Computed values

Zn₂CoTeO₆ in No. 15, at 300 K | r2SCAN+U | third-order anharmonic force in classically sampled thermal configurations as a percent of the harmonic force: 15 | percentage contribution of four-phonon processes to the scattering of heat-carrying phonons: 5 | percent of lattice heat conduction due to interband phonon tunneling: 3
Zn₅Ga₂Al₂ in No. 74 | r2SCAN | plasma frequency: 6.88 eV | Fermi-surface rms average of vF: 9.60 ×10⁵ m/s | product of resistivity and mean free path: 10.7 ×10⁻¹⁶ Ω m² | smallest intraband plasma frequency: 6.51 eV | maximum plasma frequency: 7.56 eV | ρλ product along the best axis: 9.42 ×10⁻¹⁶ Ω m²
Sc8Te3 in C2/m | r2SCAN | formation energy from the elements: -0.76 eV per atom
VRh₃–3C-SiC(110) interface | r2SCAN with HSE06 band edges (remark: this method failed its lab check) | n-SBH: 0.45 eV | p-SBH: 1.77 eV
CaZr₂Ni₉ in No. 166 | r2SCAN | average Bader charge of Ca: 1.31 e | average Bader charge of Zr: 1.53 e | average Bader charge of Ni: -0.49 e
C₁₆H₂₀O₂P₂ in No. 14 | r2SCAN+SOC | Eg (r2SCAN+SOC): 2.78 eV
Ga4PAs3 in Amm2 | r2SCAN (remark: without LO-TO splitting) | ω_max(Γ): 345 cm-1
C12H8N2O4S2 in C2/c | r2SCAN+rVV10 shifted to the HSE06 gap | n(589 nm) nearly ⊥ bc: 1.77 | nb(589 nm): 2.19 | index of refraction at 589 nm for light polarized 7° from the c-axis: 2.35
Nb₄VS₈ in No. 194 | r2SCAN | ρ_calc: 4.76 g/cm3 | E_hull (compound itself excluded from the hull): -8 meV atom⁻¹ | atomisation energy per atom: 5.53 eV per atom | Fermi-level density of states: 0.36 per eV per atom
KCs3I4 in Cmmm | r2SCAN-L | formation energy from the elements: -1.80 eV per atom
La2PdPtO6 in C2/m | r2SCAN | dNN(Pd–O): 2.02 Å | dNN(Pt–O): 2.02 Å | dNN(La–O): 2.36 Å
C₂₂H₂₂MnN₈O₆S₂ in No. 2 | r2SCAN+rVV10 | Pugh ratio (K/G): 2.17 | longitudinal sound velocity vL: 3.67 km s⁻¹ | shear wave velocity: 1.96 km s⁻¹ | average sound velocity: 2.19 km s⁻¹ | ΘD: 299 K | amorphous limit of the lattice thermal conductivity: 0.89 W/(m·K)
Ba₄PuNb₃O₁₂ in No. 229 | r2SCAN+U | largest local spin moment inside an integration sphere: 4.12 Bohr magnetons
YbNiIn4 in Cmcm | r2SCAN | mean atomic volume: 21.9 Å³/atom; vs experiment: volume = 22.15 Å³/atom (diffraction)
La₃Zn₃Ge₂SbO₁₄ in No. 150, (10-10) slab, outermost layer O, subsurface La, from the bulk band edges | r2SCAN | conduction band minimum below the vacuum level: 2.53 eV
Mn(HF2)2 in Fddd | r2SCAN+U shifted to the HSE06 gap | static index of refraction (electronic only): 1.45 | high-frequency dielectric constant: 2.11 | refractive index at 589 nm: 1.46 | static electronic birefringence: 0.061 | refractive-index anisotropy at 589 nm: 0.062 | reciprocal dispersive power: 98
Er₆CoBr₁₀ in No. 2, at 300 K | r2SCAN+rVV10 | a-axis phonon thermal conductivity κph: 1.1 W/(m·K) | κL,b: 0.88 W/(m·K) | lattice thermal conductivity along [001]: 0.83 W/(m·K)
K₂H₄TeO₆ in No. 15 | r2SCAN+rVV10 shifted to the HSE06 gap | nb(589 nm): 1.59 | index of refraction at 589 nm along a principal axis tilted 18° from a: 1.60 | index of refraction at 589 nm for light polarized 13° from the c-axis: 1.62
ScHf₄Se₈ in No. 166 | r2SCAN | EFG Vzz (Sc): 0.74 ×10²¹ V/m² | scandium electric field gradient (EFG) asymmetry parameter: 0.00 | magnitude of the Sc quadrupole coupling constant: 3.92 MHz | highest nuclear quadrupole resonance frequency of scandium: 0.841 MHz
RbH₂PO₃ in No. 14, (0 1 0) slab, outermost layer H (out of H₂O), subsurface Rb (out of RbO), half a layer of P₂O₂, O (out of RbO), 2 H, O, HO (out of H₂O) and O | r2SCAN | E_surf: 0.19 J/m^2
Co₂NiIr₂Al₅ in No. 1, P1 order | MACE-MPA-0 (machine-learned potential) | speed of sound (shear waves, polycrystal): 3.250 km s⁻¹ | Debye temperature from elastic constants: 463.6 K
BaGaGeH in P3m1 | HSE06+SOC | undoped conductivity σ along lattice vector a divided by scattering time τ at 600 K: 0.0019 ×10¹⁸ per Ω m s | undoped conductivity σ along lattice vector a divided by scattering time τ at 900 K: 0.063 ×10¹⁸ per Ω m s | intrinsic electrical conductivity in the c direction divided by the relaxation time at 600 K: 0.00041 ×10¹⁸ per Ω m s | intrinsic electrical conductivity in the c direction divided by the relaxation time at 900 K: 0.016 ×10¹⁸ per Ω m s
Re₆RhPt in No. 187 | r2SCAN | partial DOS of Re 5d states at EF per eV and Re atom: 0.49 | partial DOS of Rh 4d states at EF per eV and Rh atom: 0.38 | partial DOS of Pt 5d states at EF per eV and Pt atom: 0.18
Pt₂SnGe₂ in No. 12 | r2SCAN | formation energy from the elements: -0.39 eV per atom